| Formula | Symmetry | System | Functional | Remark | Calculated energy band gap [eV] | lab value |
|---|---|---|---|---|---|---|
| Cs2In2O3 | P21/c | - | DFT (r2SCAN) | - | 1.70 | - |
| KPuSe3Zn | Cmcm | - | hybrid DFT (HSE06) | - | 2.04 | - |
| Ti3CN2 | Immm | - | DFT (LDA) | - | 0.00 | - |
| Nb6O16Sr | Amm2 | - | r²SCAN+rVV10 | - | 2.20 | - |
| ClCs2F5Re | I4mm | - | hybrid DFT (HSE06) | - | 3.90 | - |
| Ge2O6Ti | C2/c | - | DFT (r2SCAN) | - | 3.81 | - |
| Cu2O2Pb | C2/c | - | r²SCAN+rVV10 | - | 0.76 | band gap = 1.7 eV (powder, optical measurement) |
| Ba4Ca2GeSnTe8 | C2/m | under +3% shear between [001] and [010] | DFT (LDA) | - | 1.56 | - |
| NiSO4 | P21/m | - | hybrid DFT (HSE06) | - | 5.13 | - |
| Cl3OY2 | C2/m | - | hybrid DFT (HSE06) | - | 1.72 | - |
| CuDy3Se7Si | P6_3 | - | hybrid DFT (HSE06) | 4f levels left out | 2.43 | - |
| cadmium nitride (Cd3N2) | P6_3/mmc | - | AK13 | - | 0.00 | - |
| YNiTe2 | P2/m | - | hybrid DFT (HSE06) | - | 0.00 | - |
| PdPtCl6 | R-3 | - | DFT (r2SCAN) | - | 0.00 | - |
| CuNi4Pt | Cmmm | - | DFT (r2SCAN) | - | 0.00 | - |
| Co5Pt | P-62m | - | DFT (r2SCAN) | - | 0.00 | - |